DFT results

r²SCAN+U predicts that Am1 Fe1 O6 Sr2 (space group Fm-3m, no. 225) has a magnetization M of 0.90 μB/atom.
r²SCAN+rVV10 and r²SCAN predicts that S1 Se3 Sn2 (space group Pm, no. 6) has a wavenumber of the most intense infrared band of 154 cm^-1, an integrated molar absorption coefficient of the strongest IR band of 601 km/mol, a summed IR intensity ΣI_IR of 1827 km/mol and a highest polar longitudinal optical phonon frequency of 307 cm^-1.
r²SCAN+rVV10 predicts that Gd1 H2 I4 La1 (space group P-6m2, no. 187) has a separation of the two highest valence bands in the VBM spin channel of 0.28 eV.
r²SCAN predicts that the 119Sn Mössbauer spectrum of Na2BaCd2Sn2 (space group R-3m) has a Sn Mössbauer isomer shift with respect to CaSnO3 or SnO2 of 1.89 mm/s, a ΔE_Q(Sn) of 0.52 mm/s, a V_zz(Sn) of -6.26 ×10²¹ V/m² and a η of the EFG at Sn of 0.00.
r²SCAN+SOC predicts that electrons in C1 Cl2 N2 Sr2 (space group C2/m, no. 12) has a maximum S²σ/τ at 300 K for abs(S) ≥ 100 μV/K of 2.9 ×10¹⁰ W/(m K² s) and a maximum S²σ/τ at 600 K for abs(S) ≥ 100 μV/K of 20 ×10¹⁰ W/(m K² s).
r²SCAN with HSE06 band edges predicts that Al_Ga in ordered Ga0.875Al0.125P (space group F-43m, no. 216) (site 24g at 0.0 0.25 0.25, in the growth that favours it most) has a defect formation energy at the valence band maximum (q = 0) of 0.00 eV.
r²SCAN gives Mn1 Ru1 Sn1 Ta1 (space group F-43m, no. 216) (at 300 K) a cubic force at classical thermal amplitudes (% of harmonic) of 11, a four-phonon percentage of the total scattering rate of heat-carrying phonons of 4 and a tunnelling contribution as a percentage of thermal conductivity of 0.00.
r²SCAN gives Ce1 F6 K1 Na1 (space group P-3, no. 147) an energy above the convex hull of 0.0 meV/atom, a cohesive energy per atom of 4.87 eV atom⁻¹ and a D_calc of 4.08 g/cm^3.
r²SCAN predicts that Pr1 Pt1 Si1 (space group P-6m2, no. 187) (no spin) has a formation energy from the elements of -1.19 eV atom⁻¹.
r²SCAN predicts that Ba1 Mn4 P4 Y1 (space group P4/mmm, no. 123) has a volume of 18.4 Å³ per atom.
r²SCAN+rVV10 predicts that Mn1 S1 Se1 (space group P-3m1, no. 164) (2 + 2 superlattice) has a magnetization M of 1.00 μB/atom.
a hybrid's calculation of manganese's light (HSE06 ΔSCF on r²SCAN+U's structure, scaled to measurement) predicts that MgSb2O4 (space group P42/mbc) has a Mn²⁺ photoluminescence (PL) energy of 1.616 eV.
r²SCAN-L gives Al2 Ir2 Mn1 Ni1 Zr2 (space group P-4m2, no. 115) (remark: doubtful: it includes the strain energy of another functional's geometry) a formation energy from the elements of -0.71 eV atom⁻¹.
r²SCAN predicts that Pd3 Sc2 Zr1 (space group P4/mmm, no. 123) has a DOS(E_F) of 0.68 per eV per atom.
r²SCAN predicts that Ag2GaAl (space group Pmm2) has a shear elastic modulus of 35.3 GPa, a modulus of elasticity of 94.2 GPa, a Poisson's ratio σ of 0.33, a D_calc of 7.82 g/cm^3, a bulk modulus (K) of 94.2 GPa and an A^U of 0.27.
r²SCAN predicts that Ni2 Ru1 Zn1 (space group P4/mmm, no. 123) has a DOS(E_F) of 0.68 per eV per atom.
rMS-RPBEl predicts that Co3 Nb2 Ni1 Si4 (space group C222, no. 21) has a magnetization M of 0.05 μB/atom.
HSE predicts that O6 Sr1 Te1 Zr1 (space group P312, no. 149) has a calculated band-gap energy of 4.65 eV.
r²SCAN gives ZnV2O6 (space group Pbcn) an energy above the convex hull of 11 meV/atom, a cohesive energy per atom of 5.42 eV atom⁻¹ and a D_calc of 4.84 g/cm^3. As measured, ZnV2O6 (C2) has a density of 4.38 g/cm³ (single crystal, X-ray density).
r²SCAN with HSE06 band edges predicts that a film of Li on GaSb(100) (remark: this method failed a lab check: a barrier's change between two contacts on one III–V crystal; this method failed a lab check: a barrier's change between two nitrides or other such compounds on Si or Ge) has a Schottky barrier Φ_n of 0.338 eV and a Schottky barrier Φ_p of 0.199 eV.
r²SCAN+rVV10 predicts that Ca2 Sr3 Te6 Y1 (space group C2/m, no. 12) has an elastic tensor component C44 of 45.2 GPa, an elastic tensor component C55 of 22.7 GPa, an elastic tensor component C66 of 19.7 GPa, an elastic tensor component C15 of 11.1 GPa, an elastic tensor component C25 of -6.5 GPa and an elastic tensor component C35 of -5.4 GPa.
r²SCAN gives Co1 Mn2 Sn1 (space group Imm2, no. 44) (at 300 K) a median phonon mean free path for heat conduction of 10 nm, a median phonon group velocity (heat-carrying modes) of 2.8 km/s and a thermal-conductivity-weighted median phonon lifetime of 3.5 ps.
r²SCAN+rVV10 gives C30H30N2O16Y2 (space group P-1, no. 2) a bulk modulus K of 22 GPa.
r²SCAN with HSE06's shift predicts that amorphous boron-carbon-hydrogen (56 at.% B, 39 at.% C and 5 at.% H, 2.531 g/cm3) (remark: a learned potential made the glass; this method failed a lab check: refractive index) has a refractive index n at λ = 633 nm of 3.143.